Simulation summary

Ge2TeS3 (Cmm2) | DFT-HSE06 | computed minimum direct band gap 0.65 eV | computed band gap with SOC 0.69 eV
Ba$_{2}$CdSe$_{3}$ (#62) | DFT-HSE06 | computed minimum direct band gap 2.59 eV | computed band gap with SOC 2.47 eV
YTiSbO6 (P312) | DFT-HSE06 | computed minimum direct band gap 4.79 eV | computed band gap with SOC 4.64 eV | computed smallest same-k valence-to-conduction gap with SOC 4.79 eV
NiAs2O6 (P-31m) | GW (G0W0 from r2SCAN) | computed minimum direct band gap 4.63 eV | computed band gap with SOC 4.47 eV | quasiparticle weight at the valence band maximum 0.70 | QP renormalization factor Z$_{CBM}$ 0.82
AuScTe2 (P-421m) | r2SCAN+rVV10 | computed minimum direct band gap 0.32 eV | computed band gap with SOC 0.16 eV
NaSi$_{2}$N$_{3}$ (#36) | DFT-HSE06 | computed minimum direct band gap 5.86 eV
Na$_{2}$Mn(CO$_{3}$)(PO$_{4}$) (#11) | DFT-HSE06 | computed minimum direct band gap 2.68 eV
Cm$_{2}$O$_{3}$ (#164) | DFT-r2SCAN | computed minimum direct band gap 3.20 eV
LiAgIn2S4 (I-42m) | DFT-HSE06 | computed minimum direct band gap 2.13 eV | computed band gap with SOC 2.11 eV
Sr2VO4 (P21/c) | DFT-HSE06 | computed minimum direct band gap 2.82 eV [measured: Sr2VO4 (I4/mmm): band gap 0.2 eV (film, optical conductivity)]
Cs$_{2}$HfCl$_{2}$F$_{4}$ (#12) | DFT-HSE06 | computed minimum direct band gap 7.37 eV | computed band gap with SOC 7.24 eV | computed smallest same-k valence-to-conduction gap with SOC 7.27 eV
Na2ScInO4 (P2/m) | DFT-HSE06 | computed minimum direct band gap 4.64 eV | computed band gap with SOC 4.50 eV
C$_{2}$H$_{7}$K$_{2}$NO$_{13}$V$_{2}$ (#2) | r2SCAN+U+rVV10 | computed minimum direct band gap 2.81 eV
Ce₂Cl₂Pb (P-3m1, trigonal) | DFT-HSE06 | computed minimum direct band gap 0.72 eV
LiMgCrO$_{4}$ (#63) | DFT-HSE06 | computed minimum direct band gap 2.51 eV
RbFeOsO$_{6}$ (#149) | DFT-HSE06 | computed minimum direct band gap 1.74 eV | computed band gap with SOC 1.64 eV
C$_{14}$H$_{11}$N$_{3}$S (#5) | DFT-HSE06 | computed minimum direct band gap 3.42 eV | computed band gap with SOC 3.34 eV
TiO2 (Pbca) | DFT-HSE06 | computed minimum direct band gap 3.69 eV [measured: TiO2 (anatase, I41/amd): smallest direct gap 3.5 eV]
CsNa$_{2}$CrH$_{6}$ (#58) | DFT-HSE06 | computed minimum direct band gap 4.02 eV
Cs₂GaKP₂ (Ibam, orthorhombic) | DFT-HSE06 | computed minimum direct band gap 1.87 eV | computed band gap with SOC 1.81 eV
Cs$_{2}$GdYS$_{4}$ (#164) | DFT-HSE06 | computed minimum direct band gap 3.11 eV
BeSiAs$_{2}$ (#26) | DFT-HSE06 | computed minimum direct band gap 1.54 eV | computed band gap with SOC 1.12 eV
C2AS (#113) | DFT-HSE06 | computed minimum direct band gap 6.35 eV | computed band gap with SOC 6.09 eV [measured: optical gap 5.74 eV (tetragonal, powder, host absorption edge, undoped, diffuse reflectance)]
Ag$_{2}$CuAuF$_{6}$ (#2) | DFT-HSE06 | computed minimum direct band gap 2.62 eV | computed band gap with SOC 2.56 eV
AcK₂NdTe₄ (P2/m, monoclinic) | DFT-HSE06 (remark: 4f levels left out) | computed minimum direct band gap 2.17 eV | computed band gap with SOC 1.86 eV | computed smallest same-k valence-to-conduction gap with SOC 1.88 eV
Sr$_{4}$SbNTe (#63) | DFT-HSE06 | computed minimum direct band gap 1.36 eV | computed band gap with SOC 1.10 eV | computed smallest same-k valence-to-conduction gap with SOC 1.33 eV
MnSn3Br8 (R-3m) | DFT-HSE06 | computed minimum direct band gap 3.05 eV | computed band gap with SOC 2.96 eV
Li$_{2}$Ca$_{3}$Zn$_{2}$P$_{4}$ (#12) | DFT-HSE06 | computed minimum direct band gap 1.79 eV
Cs$_{2}$PbZr$_{3}$O$_{8}$ (#160) | DFT-HSE06 | computed minimum direct band gap 4.71 eV | computed band gap with SOC 4.54 eV | computed smallest same-k valence-to-conduction gap with SOC 4.57 eV
zinc silicate-II | DFT-r2SCAN | computed minimum direct band gap 3.49 eV [measured: Zn2SiO4 (willemite, R-3): band gap 5.4 eV]
Cu$_{2}$SnI$_{4}$ (#12) | DFT-HSE06 | computed minimum direct band gap 2.89 eV | computed band gap with SOC 2.37 eV | computed smallest same-k valence-to-conduction gap with SOC 2.70 eV
trigonal Bi$_{2}$Ge$_{2}$Te$_{5}$ | DFT-HSE06 | computed minimum direct band gap 0.78 eV